Computed values

Crystal  Symmetry  System  Method  Result  experiment
Zr₃Nb₂Ge₃B  P6₃/mcm  -  PET-MAD, by thermodynamic integration  melting temperature from a universal interatomic potential 2168 K; latent heat of fusion (universal MLIP) 384.3 kJ/mol; ΔV/V on melting (uMLIP) 9.3 %  -
K₂Mo₃As₃  P6̄m2  -  a learned potential, quasi-harmonic to first order, at constant pressure, on a structure that the potential relaxed and DFT didn't  heat capacity at constant pressure at 300 K by a learned potential 192.8 J/(mol K)  -
AuAlGeSe4  Pc  element: Au  a learned potential, harmonic, on a structure that the potential relaxed and DFT didn't  MLIP ratio of the top to the bottom of the first phonon gap (1 if gapless) 1.21; zero-point energy from a machine-learned potential 31.8 meV per atom; vibrational contribution to the entropy at T = 298 K (ML potential) 262.5 J/(mol K); Au-projected average phonon frequency ⟨ω⟩ (ML potential) 50 1/cm; MLIP-predicted per-axis RMS thermal displacement of Au atoms at 298 K 0.219 angstrom  -
K₆NaAuSe₃  P6₃mc  element: K  r2SCAN+rVV10, harmonic, at constant volume  r²SCAN-calculated harmonic lattice heat capacity C_v at 298 K 267 J/(mol K)  -
hexagonal lithium peroxide  P6₃/mmc  -  DFT (PBEsol)  S(298.15 K) 1.809 k_B per atom  standard entropy = 58.2 J/(mol K) for Li2O2 (hexagonal, 298 K)
3R-calcium digermanide (CaGe2)  R3̄m  -  DFT (PBEsol)  S(298.15 K) 101.67 J/(mol K)  -
CsCu₃S₂  P3̄m1  temperature: 300  self-consistent phonons (a learned potential corrected by r2SCAN+rVV10, on DFT's structure as the potential relaxed it when warm)  SCPH vibrational entropy S_vib at 300 K (r2SCAN-corrected potential) 232.2 J/(mol K); dynamical stabilization temperature (SCPH, r2SCAN-corrected potential) 0.0 K; SCPH anharmonicity σ at T = 300 K excluding zero-point fluctuations (interatomic potential corrected to the r2SCAN level) 0.27  -
ThMnSbN  P4/nmm  -  r2SCAN+rVV10, quasi-harmonic to first order, at constant pressure  heat capacity at constant pressure at 300 K (r2SCAN) 90.0 J/(mol K)  -
cubic perovskite rubidium magnesium fluoride (RbMgF3)  Pm3̄m  -  PET-OMAD-S (machine-learned potential)  directionally averaged linear coefficient of thermal expansion (CTE) at 300 K 20.17 ×10⁻⁶ K⁻¹; Grüneisen γ(300 K) 1.600; isobaric heat capacity C_p at T = 300 K 112.85 J/(mol K); S(298.15 K) 128.55 J/(mol K)  -
RbLaS₂  R3̄m  -  PET-OMAD-S (machine-learned potential)  S(298.15 K) 161.80 J/(mol K)  -
LaAgSb₂  P4/nmm  under 8 GPa  DFT (PBEsol)  lowest optical-branch frequency at the BZ center (negative for an imaginary mode) 65.18 1/cm; directionally averaged linear coefficient of thermal expansion (CTE) at 300 K 8.728 ×10⁻⁶ K⁻¹; Grüneisen γ(300 K) 1.534; isobaric heat capacity C_p at T = 300 K 98.56 J/(mol K); S(298.15 K) 161.20 J/(mol K)  LaAgSb2 (P4/nmm) at ambient pressure: linear thermal expansion coefficient = 15 10⁻⁶/K (single crystal, 300 K, capacitive dilatometry of Bud'ko et al.)
TaMo  P4/nmm  -  PET-OMAD-S (machine-learned potential)  lowest optical-branch frequency at the BZ center (negative for an imaginary mode) 124.9 1/cm; directionally averaged linear coefficient of thermal expansion (CTE) at 300 K 5.778 ×10⁻⁶ K⁻¹; Grüneisen γ(300 K) 1.566; isobaric heat capacity C_p at T = 300 K 47.64 J/(mol K); S(298.15 K) 66.18 J/(mol K)  -
NbVFe₂Sb₂  P4̄m2  -  PET-OMAD-S (machine-learned potential)  directionally averaged linear coefficient of thermal expansion (CTE) at 300 K 7.159 ×10⁻⁶ K⁻¹; Grüneisen γ(300 K) 1.629; isobaric heat capacity C_p at T = 300 K 138.72 J/(mol K); S(298.15 K) 171.78 J/(mol K)  -
SnSi7  R3m  -  DFT (PBEsol)  lowest optical-branch frequency at the BZ center (negative for an imaginary mode) 59.24 1/cm; directionally averaged linear coefficient of thermal expansion (CTE) at 300 K 2.857 ×10⁻⁶ K⁻¹; Grüneisen γ(300 K) 0.443; isobaric heat capacity C_p at T = 300 K 165.84 J/(mol K); S(298.15 K) 179.12 J/(mol K)  -
AgV₃S₆  P31m  double counting: fixed, kelvin: 600  PBEsol+DMFT at 600 K with a fixed double counting  magnetic-ion character at the poorer band edge in DMFT, set to 0 if gapless or if a wide band determines the gap 0.0 %; electronic heat capacity coefficient by DMFT 50 mJ/(mol K²)  -
Ga₂AlAs₃  P3m1  -  PET-OMAD-S (machine-learned potential)  lowest optical-branch frequency at the BZ center (negative for an imaginary mode) 52.96 1/cm; directionally averaged linear coefficient of thermal expansion (CTE) at 300 K 5.140 ×10⁻⁶ K⁻¹; basal-plane linear expansion coefficient α_⊥ at 300 K 5.200 ×10⁻⁶ K⁻¹; linear thermal expansivity along c at 300 K 5.020 ×10⁻⁶ K⁻¹; Grüneisen γ(300 K) 0.598; isobaric heat capacity C_p at T = 300 K 138.12 J/(mol K)  -
ZrNb  P4/mmm  -  PBEsol, quasi-harmonic to first order, at constant pressure  isobaric heat capacity C_p at 300 K (PBEsol) 50.6 J/(mol K)  -
cristobalite-type boron phosphate (BPO4)  I4̄  -  PBEsol, quasi-harmonic to first order, at constant pressure  isobaric heat capacity C_p at 300 K (PBEsol) 79.8 J/(mol K)  -
Ba₃SrCl₈  Pm3̄m  -  PET-OMAD-S (machine-learned potential)  directionally averaged linear coefficient of thermal expansion (CTE) at 300 K 22.91 ×10⁻⁶ K⁻¹; Grüneisen γ(300 K) 1.709; isobaric heat capacity C_p at T = 300 K 300.5 J/(mol K); S(298.15 K) 497.6 J/(mol K)  -
palladium triphosphide (PdP3)  Im3̄  -  PBEsol, quasi-harmonic to first order, at constant pressure, with the electrons' part, if any  isobaric heat capacity C_p at 300 K (PBEsol) 88.0 J/(mol K)  -
NdAuSb  P63/mmc  -  r2SCAN, harmonic  S_vib(298 K, r2SCAN) 138.0 J/(mol K); softest cell-doubling zone-boundary phonon in r2SCAN (imaginary frequencies given as negative) 21 1/cm; highest q = 0 phonon frequency from the analytic part of the r2SCAN dynamical matrix 138 1/cm; centre of gravity of the r²SCAN vibrational density of states 98 1/cm; E_ZPE (r2SCAN) 18.3 meV per atom; r²SCAN minimum phonon frequency (negative if imaginary, otherwise set to 0) 0 1/cm  -
Zr₂CN  P4/mmm  -  DFT (PBEsol)  lowest optical-branch frequency at the BZ center (negative for an imaginary mode) 215.2 1/cm; directionally averaged linear coefficient of thermal expansion (CTE) at 300 K 5.872 ×10⁻⁶ K⁻¹; basal-plane linear expansion coefficient α_⊥ at 300 K 5.845 ×10⁻⁶ K⁻¹; linear thermal expansivity along c at 300 K 5.926 ×10⁻⁶ K⁻¹; Grüneisen γ(300 K) 1.711; isobaric heat capacity C_p at T = 300 K 77.92 J/(mol K)  -
IrRh3  Pm-3m  -  PET-OMAD-S (machine-learned potential)  directionally averaged linear coefficient of thermal expansion (CTE) at 300 K 7.272 ×10⁻⁶ K⁻¹; Grüneisen γ(300 K) 2.263; isobaric heat capacity C_p at T = 300 K 95.48 J/(mol K); S(298.15 K) 124.04 J/(mol K)  -
zinc blende beryllium oxide (BeO)  -  -  PBEsol, quasi-harmonic to first order, at constant pressure  isobaric heat capacity C_p at 300 K (PBEsol) 26.2 J/(mol K)  BeO (P63mc): heat capacity = 25.4 J/(mol K) (298.15 K)